DFT results

Crystal, Symmetry, System, experiment, Functional, Remark, Result
As₂O₁₃V₄, P1, -, -, r²SCAN and HSE06, signs depend on the cell's orientation, piezoelectric strain coefficient d31 -0.2 pC/N; piezoelectric strain coefficient d32 0.3 pC/N; piezoelectric strain coefficient d33 -2.6 pC/N; piezoelectric strain coefficient d34 1.4 pC/N; piezoelectric strain coefficient d35 -0.2 pC/N; piezoelectric strain coefficient d36 -3.7 pC/N
LaAlO₃(112̄0) (R3̄c)/YAlO₃(001) (Pnma), -, -, -, r²SCAN+rVV10, -, interface separation energy 3.89 J m-2; minimum interfacial distance 1.87 angstrom; dipole potential step across the interface -0.0260 eV
IrNiY₂, Amm2, -, -, DFT (PBEsol), -, lowest zone-center optical phonon frequency (negative if imaginary) 102.4 cm⁻¹
AuCa₂CuP₂, P6̄m2, -, -, r2SCAN meta-GGA, -, Ca-site Vzz -0.28 ×10²¹ V/m²; EFG asymmetry (Ca) 0.00; size of the Ca NMR quadrupolar coupling CQ 0.273 MHz; maximum calcium nuclear quadrupole resonance (NQR) frequency 0.058 MHz; Cu-site Vzz 9.35 ×10²¹ V/m²; EFG asymmetry (Cu) 0.00
CGeMgSc₂, P4/mmm, -, -, r2SCAN meta-GGA, -, C-site Vzz 1.31 ×10²¹ V/m²; EFG asymmetry (C) 0.00
BeLi₂O₄Ti, I4̄, -, -, r²SCAN shifted to the HSE06 gap, -, direct absorption edge (α = 1 μm⁻¹) 6.88 eV; calculated energy difference ΔE (absorption onset minus band gap) 0.08 eV; direct absorption edge (α = 10 μm⁻¹) 6.92 eV; α_direct at λ = 589 nm 0.00 per μm; maximum theoretical PV efficiency for a 0.5-micrometer-thick absorber (direct absorption only) 0.0 %
AlB2-type hafnium diboride, -, -, "shear modulus = 228 GPa, Young's modulus = 581 GPa (polycrystal, 97.2% dense, micro-indentation at 3 N), Poisson's ratio = 0.12 (298 K)", revPBE+D3, -, G (polycrystalline average) 263 GPa; polycrystalline Young's modulus E 592 GPa; orientation-averaged Poisson's ratio 0.124; elastic stiffness c11 637 GPa; elastic stiffness c12 61.1 GPa; elastic stiffness c13 127 GPa
OSSb, I4/mmm, uniaxial [110] strain of -1%, -, DFT (PBEsol), -, lowest zone-center optical phonon frequency (negative if imaginary) 14.57 cm⁻¹
CaZrO₃(100) (Pnma)/SnTe(110) (Fm3̄m), -, -, -, r²SCAN+rVV10, -, interface separation energy 0.58 J m-2; minimum interfacial distance 2.18 angstrom; dipole potential step across the interface -0.94 eV
Br₄IIn, C2/c, -, -, r²SCAN+rVV10, -, hull distance 56 meV per atom; energy of cohesion 2.31 eV atom⁻¹; ρ_calc 3.93 g/cm³; formation energy with SOC -0.639 eV atom⁻¹
KNbV2O8, Pnma, -, -, r2SCAN meta-GGA, -, K-site Vzz 1.12 ×10²¹ V/m²; EFG asymmetry (K) 0.74; size of the K NMR quadrupolar coupling CQ 1.64 MHz; maximum potassium nuclear quadrupole resonance (NQR) frequency 0.891 MHz; Nb-site Vzz -1.95 ×10²¹ V/m²; EFG asymmetry (Nb) 0.66
Ti4SnPN2, P-6m2, -, -, DFT-LDA, -, calculated band gap Eg 0.00 eV
Ba₂Bi₂In₂P, C2/m, "(010) slab, slab thickness = 6.5 Å", -, HISS, -, work function φ 3.80 eV
BaO₆SbV, P3̄1c, -, -, r2SCAN meta-GGA, -, bulk modulus B0 98 GPa
Al₁₁Ca, I4₁/amd, -, -, r2SCAN meta-GGA, -, modulus of elasticity in shear 22.7 GPa; Young's modulus of elasticity 61.9 GPa; Poisson's ratio 0.36; ρ_calc 2.57 g/cm³; bulk modulus 74.9 GPa; universal elastic anisotropy index 0.10
Mg6AlS8, Fm-3m, -, -, r2SCAN meta-GGA, -, Al 3p partial density of states at the Fermi level per eV per Al atom 0.075; S 3p partial density of states at the Fermi level per eV per S atom 0.97
Ni₂RuSc₄, R3̄m, -, -, r2SCAN meta-GGA, -, unscreened intraband plasma energy 3.94 eV; lowest of the three principal unscreened plasma energies 3.86 eV; lowest bulk plasmon energy 13.05 eV; solar energy absorption of an opaque layer 45 %; daylight transmittance of a 10 nm film 35 %; hyperbolic spectral bandwidth Δ(ħω) 0.00 eV
"Cu(110) (Fm3̄m)/AuI(001) (P4₂/ncm), fit 2", -, -, -, r²SCAN+rVV10, -, minimum interfacial distance 2.65 angstrom; dipole potential step across the interface 0.332 eV
rock-salt TiN, Fm-3m, -, "longitudinal speed of sound = 9.4 km/s (Brillouin scattering), transverse speed of sound = 5.72 km/s (Brillouin scattering), Debye temperature = 636 K (B1, calorimetric, computed per mole of metal atoms, not per mole of all atoms, low-temperature specific heat)", DFT-LDA, -, longitudinal velocity of sound 10.4 km/s; shear wave velocity 6.14 km/s; Debye characteristic temperature 966 K
As₂EuMg₂, P3̄m1, -, -, HSE06 hybrid DFT, doubtful, calculated band gap Eg 1.12 eV
Ag₆Au₂Sb, Immm, -, -, PET-OMAD-S (machine-learned potential), -, lowest zone-center optical phonon frequency (negative if imaginary) 54.55 cm⁻¹
TiPtZn, Cmcm, on the lattice of HfPtZn, -, r2SCAN meta-GGA, -, ⟨dNN⟩ 2.669 angstrom; average of the 15 shortest interatomic distances from the Ti site 3.080 angstrom
Sn₃Sr₅, I4/mcm, "(001) slab, half a plane of Sn termination above 2 Sr", -, r2SCAN meta-GGA, -, outward displacement of the outermost Sn atoms relative to the slab centre -0.59 angstrom
Mg30FeVO32, P4/mmm, -, -, r²SCAN+U, -, Fe-site Vzz 18.5 ×10²¹ V/m²; EFG asymmetry (Fe) 0.00; V-site Vzz 0.193 ×10²¹ V/m²; EFG asymmetry (V) 0.00; size of the V NMR quadrupolar coupling CQ 0.242 MHz; maximum vanadium nuclear quadrupole resonance (NQR) frequency 0.052 MHz